Simulation summary

Calculations on Co$_{2}$GeO$_{5}$ (P$\bar{1}$) with r²SCAN+U yield a cell volume per atom of 9.6 A^3/atom.
With r2SCAN, we obtain for Li$_{3}$TlTiS$_{4}$ (P$\bar{4}$3m) a non-SOC r2SCAN band gap of 2.94 eV.
Calculations on LaFeC$_{2}$ (P4$_{1}$) with r²SCAN + SOC yield an orbital contribution to the Fe magnetic moment with spins oriented along the c axis of 0.042 μ_B and an orbital contribution to the Fe magnetic moment with spins oriented along the a axis of 0.035 μ_B.
Calculations on Cu$_{2}$SiSe$_{3}$ (Imm2) with PBEsol yield a cell volume per atom of 20.3 A^3/atom.
With r²SCAN, against HSE06's band edges, we obtain for Cl in an interstitial position in BaMg$_{2}$O$_{3}$ (Immm) an E$_{C}$ − E$_{D}$ of 2.65 eV, an energy separation between the deepest defect level and the nearest band edge of 2.24 eV and an acceptor energy level E$_{A}$ measured from the top of the valence band of 2.24 eV.
Calculations on Zr$_{4}$CoCu (P4/mcc) with r2SCAN yield a total magnetic moment per atom of 0.00 Bohr magnetons per atom.
Calculations on O-site F in K$_{2}$Pb(OH)$_{6}$ (R$\bar{3}$) (in equilibrium with the host's decomposition products) with r²SCAN with HSE06 band edges yield a formation energy at the VBM for charge state +1 of -1.82 eV, a formation energy at the VBM for charge state -1 of 4.19 eV, a formation energy at the VBM for charge state -2 of 8.13 eV and a formation energy at the VBM for charge state -3 of 11.93 eV.
With r2SCAN, we obtain for NaPtIn$_{5}$ (P4/mmm) a Drude plasma frequency of 6.01 eV, a root-mean-square Fermi velocity of 9.39 ×10⁵ m/s, a λ × ρ$_{0}$ of 13.8 ×10⁻¹⁶ Ω m², a plasma frequency along the direction where it is lowest of 5.92 eV, a plasma frequency along the direction where it is highest of 6.05 eV and a ρ$_{0λ}$ along the best axis of 13.5 ×10⁻¹⁶ Ω m².
With PBEsol, we obtain for Sc$_{2}$GeS (P6$_{3}$/mmc) a minimum optical phonon frequency ω$_{min}$ at the Γ point (imaginary modes negative) of 83.31 cm^-1.
With r²SCAN+U, we obtain for Na3Li3Fe2F12 (Ia-3d) a band gap pressure coefficient of -0.2 meV/GPa, a computed dE_g/d ln V of 0.01 eV, a computed direct band gap deformation potential ∂E$_{g}$,dir/∂ln V of 0.01 eV, a slope of ln(magnetic moment) vs. ln(volume) of 0.00 and a B of 48.2 GPa.
Calculations on Ni$_{4}$Pt$_{5}$ (P1) with r2SCAN yield a C44 of 94.2 GPa, a C55 of 73.2 GPa, a C66 of 80.4 GPa, a C14 of -7.3 GPa, a C15 of 4.7 GPa and a C16 of 25.9 GPa.
Calculations on Cs2NaTiF6 (C2/m) with r²SCAN+U shifted to the HSE06 gap yield a refractive index in the long-wavelength limit of 1.52, a high-frequency relative permittivity of 2.30, a 589 nm refractive index of 1.53, a long-wavelength birefringence of 0.003, a birefringence at 589 nm of 0.003 and an Abbe number (ν$_{d}$) of 76.
Calculations on S on F's site in Li2HfF6 (P-31m) with r²SCAN with HSE06 band edges (remark: further charges may be stable) yield an acceptor ionization energy (0/−) of 5.21 eV and a charge-state transition level (0/−) under the CBM of 4.69 eV.
With r²SCAN+rVV10 with HSE06 band edges, we obtain for Cmce Ba5Sb4(100) on Fd-3m Ge(100) a valence band offset of Ba$_{5}$Sb$_{4}$ with respect to Ge of -0.435 eV and a conduction band offset of Ba$_{5}$Sb$_{4}$ with respect to Ge of -0.392 eV.
With r2SCAN, we obtain for CaSnRuO$_{6}$ (P$\bar{3}$1c) (calculated at 600 K) (remark: metallic, and in good metals electrons carry most of the heat; the lattice part leaves out scattering by electrons, so may be too high) a lattice thermal conductivity κ$_{L}$ in the a direction of 2.8 W/(m K), a b-direction phonon thermal conductivity k$_{ph}$ of 2.8 W/(m K) and a LTC along the c-axis of 1.5 W/(m K).
With r²SCAN+U, we obtain for Mn$_{3}$Cr$_{3}$V$_{2}$O$_{16}$ (P1) an energy above hull (E$_{hull}$) of 99 meV per atom and a mass per unit volume of 4.48 g/cm^3.
Calculations on Ti$_{2}$CoNi (P4/mmm) with r2SCAN yield a density of states at the Fermi level of 0.81 per eV per atom.
With r2SCAN, we obtain for WRhIr$_{4}$ (Cmmm) a color coordinate L* of 86, a CIELAB red-green coordinate a* of 0.00, a b* of 2 and a chroma C* of 2.
Calculations on Te as a dilute alloying solute in LuNi$_{4}$B (P6/mmm) with r2SCAN (remark: it replaces Ni) yield a dissolution energy at saturation of 1.50 eV and a ΔV of 11.9 Å³ per solute atom.
Calculations on La2IrZn16 (R3m) with r2SCAN yield a 3d orbital population per Zn atom (occupied states) of 10 and an occupied Zn 3d band centre relative to E$_{F}$ of -7.58 eV.
Calculations on Zr4CuSnC2 (P-6m2) with r2SCAN yield an ε$_{2}$ at 0.5 eV excluding the intraband (Drude) term of 63, an ε$_{2}$ at 0.75 eV excluding the intraband (Drude) term of 38, an ε$_{2}$ at 1 eV excluding the intraband (Drude) term of 38, an ε$_{2}$ at 1.25 eV excluding the intraband (Drude) term of 28, an ε$_{2}$ at 1.5 eV excluding the intraband (Drude) term of 16 and an ε$_{2}$ at 2 eV excluding the intraband (Drude) term of 17.
Calculations on Pt2Si (I4/mmm) (-2.4% biaxial strain in the (100) plane) with PBEsol yield a minimum optical phonon frequency ω$_{min}$ at the Γ point (imaginary modes negative) of 153.6 cm^-1.
With HSE06+D3, we obtain for TeCl$_{3}$ (Cm) a minimum optical phonon frequency ω$_{min}$ at the Γ point (imaginary modes negative) of 26.17 cm^-1.
With r2SCAN, we obtain for a (0 1 0)-oriented surface of Ta$_{3}$SnB (Cmcm) a surface energy per unit area of 0.29 J m⁻².
With r²SCAN+rVV10, we obtain for RbNaCaCl4 (Imma) a magnitude of the Na quadrupole coupling constant of 2.61 MHz, a highest Na NQR frequency of 1.33 MHz, a main component V$_{zz}$ of the EFG tensor at Ca of -1.93 ×10²¹ V/m², a η$_{Q}$(Ca) of 0.08, a magnitude of the Ca quadrupole coupling constant of 1.90 MHz and a highest Ca NQR frequency of 0.408 MHz.
With r2SCAN, we obtain for CaRh$_{2}$B$_{2}$N (I4/mmm) a magnitude of the N quadrupole coupling constant of 0.043 MHz and a highest N NQR frequency of 0.032 MHz.
Calculations on a (11$\bar{2}$0)-oriented surface of Mg$_{3}$IrO$_{6}$ (R$\bar{3}$) (outermost layer a half layer of Mg, subsurface O, from the bulk band edges) with r2SCAN yield a surface electron affinity (EA) of 5.15 eV.
Calculations on LiFeP$_{2}$O$_{7}$ (C2) with r²SCAN+U yield a largest site-resolved magnetic moment of 3.75 μ_B, a volume magnetization μ$_{0M}$ of 0.00 T and a FM stabilisation energy against the most favourable competing order of -124 meV per magnetic atom. In the lab, LiFeP2O7 (P21) shows an ordered moment of 4.6 μB (for Fe, at 1.5 K).
Calculations on substitutional Ge on the Ga site at the As-terminated ErAs(001)/GaAs(001) interface (incorporated dose: 1.56x10^14 at/cm2) with r2SCAN (remark: a lone dopant may differ; an idealized interface; this method failed its lab check on Si and Ge) yield an energy for Ga-site substitution in the GaAs interior with respect to the main interfacial site of 1.00 eV, a substitutional impurity energy on the gallium site in the sixth atomic plane of GaAs, referenced to the principal interface site of 0.64 eV, an energy with respect to the main interfacial site when substituting for gallium in the fourth atomic layer of GaAs of 0.24 eV and an energy for Ga-site substitution in the second GaAs atomic layer with respect to the main interfacial site of 0.00 eV.
Calculations on MgRh$_{4}$Ga$_{3}$ (Pmmm) with r2SCAN yield a ρλ product along the least favorable axis of 25.4 ×10⁻¹⁶ Ω m².
With r²SCAN+rVV10, we obtain for the titanium(0001)/aluminum(111) interface a work of interfacial separation of 3.63 J m⁻², a shortest interfacial contact distance of 2.59 Å and a contact potential difference V$_{CPD}$ of 0.56 eV.
With rev-vdW-DF2, we obtain for PoBiBr (P3m1) (+3% uniaxial strain along [11-20]) a computed minimum direct energy gap of 0.561 eV.